Simulation summary

ZrFe5 [F-43m, No. 216], double counting: fixed, kelvin: 600 | PBEsol+DMFT at 600 K with a fixed double counting, paramagnetic | charge gap of the paramagnetic DMFT solution 0.0 eV | maximum persistent local moment μ_loc (one Cartesian component, paramagnetic DMFT) 2.6 Bohr magnetons | largest DMFT instantaneous on-site magnetic moment (z component) 2.79 Bohr magnetons
κ-carbide Co3AlC, shear strain of +3% between the [110] and [001] directions | PET-MAD-S 1.6 (machine-learned potential) | strain-induced change in total energy 2.820 meV per atom | shear stress component 3.084 GPa
Mo3Ag [Pm-3m, No. 221] | DFT-PBEsol | atomic volume 15.4 A^3/atom
GaBAs2 [R3m, No. 160], under biaxial strain of -0.75% in the (0001) plane | revPBE | atomic volume 18.9 A^3/atom
MnRh2Se4 [Fd-3m, No. 227], double counting: following, kelvin: 600 | PBEsol+DMFT at 600 K | spectral weight on magnetic ions normalised to the total at the poorer edge of the DMFT energy gap, assigned 0 if there is no gap or a broad band sets it 6 %
Fe2SiO4F [C2/c, No. 15] | r2SCAN+U | maximal altermagnetic spin-splitting energy 0.72 eV | average altermagnetic spin splitting 0.261 eV | energy of the lowest non-altermagnetic order relative to the lowest altermagnetic order 8.4 meV per magnetic atom
marcasite-type RuSb2 | r2SCAN, quasi-harmonic to first order | mean linear thermal expansion coefficient at 300 K from r2SCAN 7.3 ppm/°C | r2SCAN average linear TEC in the range 300–1000 K 7.6 ppm/°C | r2SCAN Grüneisen parameter γ at 300 K 1.46
Ce3TaO4Cl6 [P63/m] | r2SCAN+rVV10 | E_form -3.10 eV per atom
CaZnO2 [P3m1, No. 156], under biaxial strain of -1.5% in the (11-20) plane | DFT (LDA) | calculated direct gap Eg,dir 1.645 eV
Mg4H5F3 [Imm2, No. 44] | DFT-PBEsol | total (electronic + ionic) dielectric constant 8.0
YSi2 [I4/mmm] | DFT-PBE | atomic volume 21.7 A^3/atom [observed: YSi2 (P6/mmm): volume = 17.53 Å³/atom (diffraction)]
Ti6Nb2Se [P-62m, No. 189] | r2SCAN+rVV10 | atomic volume 17.1 A^3/atom